Computed values

When strontium tungstate (#13) is calculated with PBEsol (remark: without LO-TO splitting), the highest-frequency Γ mode without LO–TO splitting is 889 1/cm. In the lab, SrWO4 (I41/a) shows a highest zone-centre phonon of 921 cm⁻¹ (room-temperature Raman scattering).

We ran r2SCAN+rVV10 with HSE06 band edges on Pm-3m YPd3(100) on I41/amd ZrSiO4(110) (remark: this method failed a lab check: a barrier's change between two metals on one substrate) and found that its n-type SBH is 1.35 eV and its p-type SBH is 5.14 eV.

When Mg4MoRh5 (#123) is calculated with r2SCAN (remark: metallic, and in good metals electrons carry most of the heat), the bulk-to-shear modulus ratio is 2.17, the v_l is 5.43 km s⁻¹, the speed of sound (transverse waves) is 2.90 km s⁻¹, the Debye sound velocity v_D is 3.24 km s⁻¹, the Debye temp. is 394 K and the κ_min is 1.0 W/mK.

We ran r2SCAN+rVV10 on a Rh(001)/ZrO2(−111) (baddeleyite type) stack and found that its film–substrate separation is 1.52 Å.